Computed values

Task: estimate the r²SCAN result for Sr2Pd4PtSb3 (strontium palladium platinum antimonide) in P-4m2, no. 115.
Answer: mass density 8.65 g/cm³

Q: What does r²SCAN give for RuAlO3 in R-3?
A: The formation enthalpy is -2.1 eV/atom.

Q: What does r²SCAN give for La2InN (lanthanum indium nitride) in P63/mmc, no. 194?
A: The mass density is 6.551 g/cm³, the mean nearest-neighbour (NN) spacing is 2.833 Å, the cell length a is 3.734 Å, the unit cell dimension c is 17.07 Å and the avg. NN distance at the La site (3 neighbors) is 2.592 Å.

Task: estimate the CHGNet 0.3.0 (machine-learned potential) result for Ti2FeF9 (titanium iron fluoride) in P-3m1, no. 164.
Answer: C44 35.40 GPa, Voigt-Reuss-Hill Poisson ratio ν_VRH 0.374, longitudinal wave velocity of the polycrystalline aggregate 6.166 km s⁻¹, polycrystalline transverse sound velocity 2.769 km s⁻¹ and Debye temperature from elastic wave velocities 371.6 K

Task: estimate the r²SCAN result for Ca3InO (calcium indium oxide) in Pm-3m, no. 221.
Answer: average DOS within approximately ±0.2 eV of the Fermi level 0.631 states/eV per atom

Task: estimate the r²SCAN result for Hf2Au on N-terminated diamond(110).
Answer: interfacial energy γ 3.59 J/m²

Task: estimate the an estimate of Ce³⁺'s light (PBEsol ΔSCF and a learned potential's force constants) result for B2LiMgN4Y in P2/m, no. 10.
Answer: estimated Ce³⁺ Stokes shift 0.24 eV and estimated spectral width of each of the two luminescence bands of trivalent cerium at room temperature 223 meV

Task: estimate the PBEsol result for MnMoAs2 (manganese molybdenum arsenide) in Pmn21, no. 31 (spins up-down-up-down).
Answer: magnetic moment per atom 0.0 μB per atom

Task: estimate the r²SCAN result for Al3B4O12Tb in R32, no. 155 (remark: signs depend on the cell's orientation).
Answer: linear electrooptic coefficient r11 (electronic only) -0.73 pm/V and linear electrooptic coefficient r41 (electronic only) 0.00 pm/V

Task: estimate the r²SCAN result for intermetallic Nb3Mn2Al3 in Immm, no. 71.
Answer: Nb 4d orbital occupancy per atom 4.4, centre of gravity of the occupied Nb 4d states with respect to the Fermi energy -2.23 eV, Mn 3d orbital occupancy per atom 5.7, centre of gravity of the occupied Mn 3d states with respect to the Fermi energy -2.48 eV, Al 3p orbital occupancy per atom 2.3 and centre of gravity of the occupied Al 3p states with respect to the Fermi energy -3.19 eV

Task: estimate the r2SCAN+rVV10 result for Ag(C4H4N2)(NO2) in C2/c, no. 15.
Answer: effective mass of electrons at an angle of 2° to the crystallographic a axis 1.2 m_0, electron effective mass me* along the b direction 1.8 m_0 and electron effective mass at 2° from the normal to the ab plane 1.9 m_0

Q: What does HSE06 give for Ba3SrPt4Te4 (barium strontium platinum telluride) in C2/m, no. 12?
A: The average volume per atom is 28 Å3/atom.